Computed values

1. CdCa$_{2}$Te$_{3}$ (Immm, no. 71): HSE06 computed smallest valence-to-conduction band gap at the same k-point 2.018 eV, directional harmonic mean hole mass ⟨1/m$_{h}$*⟩⁻¹ 0.341 m0
2. Nb3VSn2C2 (P3m1): r2SCAN dip position in the reflection spectrum 480 nm, R$_{min}$ at the reflectivity dip 43 %
3. TbHo3S6 (P21/m), Tm on Tb's site, in the growth that favours it most: r2SCAN with HSE06 band edges formation energy in the +2 charge state with the Fermi level at the valence band maximum 0.36 eV, formation energy in the 0 charge state with the Fermi level at the valence band maximum 0.28 eV
4. MgSbSe$_{2}$Cl (P2$_{1}$/m, no. 11): HSE06+D3 computed direct band gap 2.12 eV, computed SOC-corrected band gap 1.93 eV, density 4.53 g/cc, decomposition energy (negative if stable) 47 meV atom⁻¹
5. B11 AgTi (P4/nmm, no. 129): PBEsol mean atomic volume 16.6 A^3/atom [expt.: AgTi (P4/mmm): volume = 17.17 Å³/atom (diffraction)]
6. Cs$_{3}$TaO$_{8}$ (I-42m, no. 121), conduction-band electrons: r2SCAN with spin–orbit coupling Seebeck coefficient α for a doping density of 1e+18/cm³ at 900 K -737 μV K⁻¹, Seebeck coefficient α for a doping density of 1e+19/cm³ at 900 K -539 μV K⁻¹, Seebeck coefficient α for a doping density of 1e+20/cm³ at 900 K -341 μV K⁻¹, Seebeck coefficient α for a doping density of 1e+21/cm³ at 900 K -153 μV K⁻¹
7. Bi$_{2}$Ca$_{2}$O$_{2}$S$_{3}$ (C2/m, no. 12): r2SCAN rms vibrational amplitude of Ca in the a direction at 298 K 0.103 Å, root-mean-square displacement of calcium atoms along b at 298 K 0.092 Å, u$_{rms}$ of Ca along c at 298 K 0.109 Å, rms vibrational amplitude of Bi in the a direction at 298 K 0.100 Å, root-mean-square displacement of bismuth atoms along b at 298 K 0.085 Å, u$_{rms}$ of Bi along c at 298 K 0.092 Å
8. ZnGeTeO$_{6}$ (P312, no. 149): r2SCAN high-frequency dielectric constant ε$_{∞}$ 3.90, ε$_{0}$ − ε$_{∞}$ 8.80, refractive index 1.97, birefringence Δn 0.155, R (below E$_{g}$) 0.107, electronic polarizability 11.4 Å³ per formula unit
9. GaCd$_{2}$AgSe$_{4}$ (I-42m, no. 121): PET-OMat-S+D3(BJ) (machine-learned potential) C$_{44}$ 20.77 GPa, Poisson's ratio ν$_{H}$ in the Hill approximation 0.370, longitudinal sound speed in the polycrystalline material 3.599 km s⁻¹, transverse wave speed c$_{T}$ in a polycrystalline solid 1.637 km s⁻¹, elastic-constant Debye temperature T$_{D}$ 183.9 K
10. Ca$_{5}$B$_{3}$O$_{9}$F (Cm, no. 8), H$_{\mathrm{i}}$ center: r2SCAN with HSE06 band edges (+1/−1) thermodynamic transition level above the valence band edge 3.47 eV, (+1/−1) thermodynamic transition level below the conduction band edge 2.57 eV
11. Cr$_{4}$MgS$_{8}$ (R-3m, no. 166): HSE06 computed E$_{gap}$ 0.00 eV
12. Co$_{3}$CuO$_{6}$ (C2/m, no. 12), double counting: following, bands: r2scan, kelvin: 600: r2SCAN+DMFT at 600 K relative change in resistivity for a tenfold reduction in the assumed scattering rate 31 %, paramagnetic DMFT electronic thermal conductivity at 600 K 1.2 W m⁻¹ K⁻¹
13. PtSrGe (P2$_{1}$3, no. 198), pair of Ge_Pt and Pt_Ge antisite defects, charge: 0: r2SCAN antisite pair formation energy (nearby sites) 2.00 eV
14. a-Si$_{0.56}$Mg$_{0.38}$Al$_{0.06}$O$_{1.59}$: r2SCAN+rVV10 (remark: a learned potential made the glass) Cahill-Watson-Pohl minimum thermal conductivity at T = 300 K 1.2 W m⁻¹ K⁻¹, κ$_{min}$ (Cahill-Pohl, high-T limit) 1.4 W m⁻¹ K⁻¹, speed of sound (longitudinal) 6.54 km s⁻¹, shear wave velocity 3.65 km s⁻¹
15. ordered Sc$_{0.125}$Ga$_{0.875}$N (Cm, no. 8), V$_{\mathrm{Sc}}$ center: HSE06 acceptor ionization energy (0/−1) 1.75 eV, (0/−1) thermodynamic transition level below the conduction band edge 1.63 eV, (−1/−2) thermodynamic transition level above the valence band edge 2.22 eV, (−1/−2) thermodynamic transition level below the conduction band edge 1.17 eV, (−2/−3) thermodynamic transition level above the valence band edge 2.57 eV, (−2/−3) thermodynamic transition level below the conduction band edge 0.82 eV
16. UInCaCl$_{6}$ (P-31c, no. 163): r2SCAN+U shifted to the HSE06 gap energy at which direct absorption first reaches 1 per micrometre 3.09 eV, computed excess of the optical onset over the energy gap 0.03 eV, energy at which direct absorption first reaches 10 per micrometre 3.64 eV, α at 589 nm (direct transitions only) 0.00 per μm, ideal PCE at 0.5 μm absorber thickness (direct transitions only) 3.6 %